formula  space group  method  remark  result  lab value
Rb2MgMnH6  P-3m1  HSE06 hybrid DFT  -  maximum absolute local magnetic moment on Mn (atomic-sphere integration) 0.81 μ_B  -
ZnNiPuO6  C2/c  HSE06 hybrid DFT  -  maximum absolute local magnetic moment on Pu (atomic-sphere integration) 1.34 μ_B; maximum absolute local magnetic moment on Ni (atomic-sphere integration) 0.89 μ_B; maximum absolute local magnetic moment on O (atomic-sphere integration) 0.19 μ_B  -
C8H12Cl2CuN6  P2_1/c  HSE06 hybrid DFT  -  maximum absolute local magnetic moment on Cu (atomic-sphere integration) 0.70 μ_B  -
Mn4B2S6O25  P-3  HSE06 hybrid DFT  -  maximum absolute local magnetic moment on Mn (atomic-sphere integration) 4.26 μ_B  -
TlCd2MnBr8  P-1  HSE06 hybrid DFT  -  maximum absolute local magnetic moment on Mn (atomic-sphere integration) 4.04 μ_B  -
Sr2BiNiO6  P2_1/c  HSE06 hybrid DFT  -  maximum absolute local magnetic moment on Ni (atomic-sphere integration) 1.00 μ_B  -
Ba2LaFeO6  Fm-3m  HSE06 hybrid DFT  -  maximum absolute local magnetic moment on Fe (atomic-sphere integration) 2.81 μ_B  -
CsMnCl4  C2/m  HSE06 hybrid DFT  -  maximum absolute local magnetic moment on Mn (atomic-sphere integration) 3.63 μ_B  -
Na4CoTeO6  P2/c  HSE06 hybrid DFT  -  maximum absolute local magnetic moment on Co (atomic-sphere integration) 2.62 μ_B  -
Li2TlPdBr6  P-1  HSE06 hybrid DFT  -  maximum absolute local magnetic moment on Pd (atomic-sphere integration) 0.50 μ_B; maximum absolute local magnetic moment on Br (atomic-sphere integration) 0.13 μ_B  -
Ta2WO6  P42/mnm  HSE06 hybrid DFT  -  maximum absolute local magnetic moment on W (atomic-sphere integration) 0.98 μ_B  -
V(SeO3)2  P2_1/c  HSE06 hybrid DFT  -  maximum absolute local magnetic moment on V (atomic-sphere integration) 0.80 μ_B  -
Nd2NiO4  I4/mmm  HSE06 hybrid DFT  4f moments left out  maximum absolute local magnetic moment on Ni (atomic-sphere integration) 1.61 μ_B  Nd2NiO4 (P42/ncm): ordered moment 1.59 μB (for Ni, at 1.5 K)
Li2HgNiF6  P2_1/c  HSE06 hybrid DFT  -  maximum absolute local magnetic moment on Ni (atomic-sphere integration) 1.75 μ_B  -
SrAg2NiF6  P2_1/c  HSE06 hybrid DFT  -  maximum absolute local magnetic moment on Ni (atomic-sphere integration) 1.76 μ_B  -
ZnPtRh2O6  Cmmm  HSE06 hybrid DFT  -  maximum absolute local magnetic moment on Rh (atomic-sphere integration) 0.31 μ_B; maximum absolute local magnetic moment on Pt (atomic-sphere integration) 0.28 μ_B; maximum absolute local magnetic moment on O (atomic-sphere integration) 0.11 μ_B  -
CaFeSnF6  P42nm  HSE06 hybrid DFT  -  maximum absolute local magnetic moment on Fe (atomic-sphere integration) 3.43 μ_B  -
Y2MoO5  Pnma  HSE06 hybrid DFT  -  maximum absolute local magnetic moment on Mo (atomic-sphere integration) 1.17 μ_B  -
Ca2CoO4  P21/c  HSE06 hybrid DFT  -  maximum absolute local magnetic moment on Co (atomic-sphere integration) 3.04 μ_B; maximum absolute local magnetic moment on O (atomic-sphere integration) 0.41 μ_B  -
Cs4TcSiS6  P1  HSE06 hybrid DFT  -  maximum absolute local magnetic moment on Tc (atomic-sphere integration) 0.57 μ_B  -
K2CuMnCl6  I4/mmm  HSE06 hybrid DFT  -  maximum absolute local magnetic moment on Mn (atomic-sphere integration) 4.34 μ_B; maximum absolute local magnetic moment on Cu (atomic-sphere integration) 0.59 μ_B  -
Nb3BrCl7  Cm  HSE06 hybrid DFT  -  maximum absolute local magnetic moment on Nb (atomic-sphere integration) 0.19 μ_B  -
Tl3Cd2MnCl9  P-3m1  HSE06 hybrid DFT  -  maximum absolute local magnetic moment on Mn (atomic-sphere integration) 4.45 μ_B  -
Cs2KV3F12  P-1  HSE06 hybrid DFT  -  maximum absolute local magnetic moment on V (atomic-sphere integration) 1.52 μ_B  -